1. Au3NbTe2Se2 in Cmm2, orthorhombic: r2SCAN refractive index na (E ∥ a) 3.057, refractive index for polarisation parallel to the b-axis 3.037, refractive index for light polarized along the c axis 2.968
2. Sr2NiPaO6 in C2/m, monoclinic: r2SCAN+U Weiss temperature 6.7 K
3. scheelite SmVO4, hole transport: r2SCAN+SOC Seebeck coefficient α for a doping density of 1e+18/cm³ at 900 K 857 uV/K, Seebeck coefficient α for a doping density of 1e+19/cm³ at 900 K 659 uV/K, Seebeck coefficient α for a doping density of 1e+20/cm³ at 900 K 461 uV/K, Seebeck coefficient α for a doping density of 1e+21/cm³ at 900 K 263 uV/K
4. Cr4InGeC2 in P-6m2, hexagonal: PBEsol+DMFT maximum long-time d-shell magnetic moment in the paramagnetic phase 0.486 μB, highest instantaneous on-site magnetic moment of the d electrons 1.999 μB
5. Li2AgUCl8 in P-1: r2SCAN+U saturation magnetization 0.035 T
6. Zr2AgIn5 in Pbam, orthorhombic: r2SCAN average interband ε₂ between 800 and 2500 nm 21
7. Lu2CAt2 in P-3m1, trigonal, at 600 K: r2SCAN+rVV10 median heat-carrier speed in the most thermally conductive direction 1.5 km s⁻¹, median τph (heat carriers, highest-κ direction) 5.0 ps
8. MgTiF5 in C2/c, monoclinic: r2SCAN+U number of electrons in occupied 3d states per Ti atom 1.9, DOS-weighted average of E − E_VBM over occupied Ti 3d states -3.44 eV, number of electrons in occupied 2p states per F atom 5.7, DOS-weighted average of E − E_VBM over occupied F 2p states -5.53 eV
9. Na2CdOF2 in I4/mmm, tetragonal: a fit to the RPA's screening (on r2SCAN's bands) range-separation parameter 1.35 Å⁻¹
10. trigonal MgO2H2(0001)/cubic NaF(100): r2SCAN+rVV10 separation work 0.443 J m-2, smallest cross-interface atomic separation 1.73 angstrom, interface dipole potential step ΔV -0.883 eV
11. ScInI6 in R3, rhombohedral: r2SCAN density 4.59 g/cm³, energy above the convex hull of competing phases 7 meV atom⁻¹, cohesion energy 2.78 eV atom⁻¹
12. Ti2GaGeC in P21/m, monoclinic, (111)-oriented surface: r2SCAN surface energy 1.41 J m-2
13. CoAl3O6 in R3, rhombohedral: r2SCAN+U (remark: without LO-TO splitting) highest optical phonon frequency at Γ 750 cm⁻¹
14. Sc3RuC4 in Immm, orthorhombic: r2SCAN E_f -0.59 eV atom⁻¹
15. amorphous Tb0.9Ta0.1O1.37N0.15 on GaN: r2SCAN with hybrid band edges (remark: a learned potential made the glass; 4f levels left out) valence-edge offset (barrier for holes) 0.089 eV
16. TiRhZn2 in Pmmn, orthorhombic: r2SCAN CIE L* 78, CIELAB red-green coordinate a* 1, color parameter b* 2, metric chroma C*ab 2
17. AgAlSeS in I212121, orthorhombic, at 300 K: r2SCAN lattice thermal conductivity 0.70 W/(m K), isotope-pure lattice thermal conductivity (LTC) 0.70 W/(m K), κL at 100 nm grain size 0.63 W/(m K), thermal diffusivity due to phonons 0.43 mm²/s, constant-volume volumetric heat capacity ρc_v 1.64 MJ/(m³ K), heat-capacity-weighted anharmonic linewidth (% of frequency) 5.0
18. Sc3AlN in Pm-3m, cubic: r2SCAN, harmonic lowest optical phonon frequency ω_opt(Γ) in r2SCAN (< 0 if imaginary) 227 cm⁻¹, highest Γ-point phonon frequency without LO-TO splitting (r2SCAN) 506 cm⁻¹, lowest r2SCAN vibrational frequency among modes that double the unit cell (negative for an imaginary mode) 107 cm⁻¹, largest-magnitude imaginary frequency in the r2SCAN phonon spectrum (shown as negative, 0 if none) 0 cm⁻¹, phonon cutoff frequency from r2SCAN 522 cm⁻¹, centre of gravity of the r²SCAN vibrational density of states 279 cm⁻¹
19. BaAu6Si2 in P4/mmm, tetragonal: r2SCAN Vzz(Ba) 3.52 ×10²¹ V/m², electric field gradient asymmetry η at the barium nucleus 0.00, magnitude of CQ(Ba) 20.1 MHz, highest nuclear quadrupole resonance frequency of barium 10.0 MHz, Vzz(Si) -1.36 ×10²¹ V/m², electric field gradient asymmetry η at the silicon nucleus 0.00
20. CsSr2UO5 in Immm, orthorhombic: HSE06 calculated bandgap 3.74 eV
21. ZrSnSi2O8 in I-4, -1.5% biaxial strain in the (001) plane: HSE06 strong-absorption onset (α = 10 μm⁻¹) 5.713 eV, R(589 nm) 10.21 %, index of refraction at 589 nm 1.939, optical constant k at λ = 589 nm 0.000, index of refraction at 193 nm 2.239, optical constant k at λ = 193 nm 0.346
22. Ce2NSBr2 in Pmc21, orthorhombic: r2SCAN+rVV10 energy above the convex hull 112 meV atom⁻¹, cohesion energy 5.30 eV atom⁻¹, density 5.30 g/cm³
23. rhombohedral CdCl2(0001)/orthorhombic GeSe(100): r2SCAN+rVV10 separation work 0.227 J m-2, smallest cross-interface atomic separation 3.39 angstrom, interface dipole potential step ΔV -0.0747 eV
24. ordered Rb0.5Li0.5PrS2 in Cmcm, orthorhombic: r2SCAN+rVV10 DOS effective mass md* of the conduction band 0.73 m0, effective density of states for electrons at T = 300 K 1.6e+19 cm^-3, energy distance from the lowest conduction band to the next 0.00 eV, hole effective mass 1.7 m0, hole density-of-states effective mass 4.4 m0, effective density of states in the valence band at 300 K 2.3e+20 cm^-3
25. CaHf2TeO8 in Cmmm, orthorhombic: r2SCAN shifted to the HSE06 gap direct absorption edge (α = 1 μm⁻¹) 4.81 eV, calculated absorption edge offset above Eg 0.75 eV, direct absorption edge (α = 10 μm⁻¹) 5.65 eV, direct absorption coefficient at 589 nm 0.00 per μm, theoretical maximum power conversion efficiency of a 0.5 μm thick solar cell from direct absorption 0.0 %
26. TaW3N4 in Pmm2, orthorhombic, Sb substitutional on W (SbW) (site 2 of 3), 1 in 12: r2SCAN+D3(BJ)+SOC density of states within about 0.4 eV of the Fermi energy 0.326 states/eV per atom
27. La(SH)S in P21/m, monoclinic: r2SCAN energy above the convex hull 6 meV atom⁻¹, cohesion energy 4.69 eV atom⁻¹, density 3.78 g/cm³
28. HgGeS in Pmn21, orthorhombic: PET-OMAD-S (machine-learned potential) E_f -0.17 eV atom⁻¹
29. CaEu2IrO6 in P21/c: r2SCAN Fermi-level density of states 0.70 per eV per atom
30. NiInZrTe3 in P21/m: r2SCAN+rVV10 real part of the dielectric constant at a wavelength of 633 nm 7.1, imaginary part of the dielectric function at 633 nm 14
31. Pb3HgTe4 in P4/mmm, at 8 GPa: vdW-DF-cx calculated bandgap 0.00 eV
32. Zn2TiO4 in Imma, orthorhombic: HSE06 volume 10.8 Å³ per atom; vs experiment: Zn2TiO4 (P4322): volume = 10.81 Å³/atom (diffraction)